formula	cell volume V (experimental)
SiI4 (Pa-3, Z = 8, diffraction)	1722 Å³, or 43.05 Å³ per atom
CsTe2O6 (R-3m, hexagonal axes, Z = 6, 110 K, diffraction)	837.6 Å³, or 15.51 Å³ per atom
RhS2 (pyrite type, Pa-3, Z = 4)	174.2 Å³, or 14.52 Å³ per atom
C13H11Br2N2Sb (Cm, Z = 2, 120 K, diffraction)	709.6 Å³, or 12.23 Å³ per atom
CuInS2 (chalcopyrite, I-42d, 16 atoms per cell)	341.3 Å³, or 21.33 Å³ per atom
Sr5B3BrO9 (C2221, Z = 4, diffraction)	1059 Å³, or 14.71 Å³ per atom
Mn3Fe2Ge3O12 (Ia-3d, Z = 8, diffraction)	1766 Å³, or 11.04 Å³ per atom
BaSiPt (P213, 12 atoms per cell, powder X-ray diffraction)	292.6 Å³, or 24.39 Å³ per atom